We ran r2SCAN meta-GGA on GdPt (Pnma) and found that its magnetic moment per atom is 3.65 Bohr magnetons per atom. When it is measured, the net moment is 3.35 μB/atom (at 4.2 K, from the spontaneous magnetisation).
When Mg2AuGa (Fm-3m) is calculated with r2SCAN meta-GGA, the magnetic moment per atom is 0.00 Bohr magnetons per atom.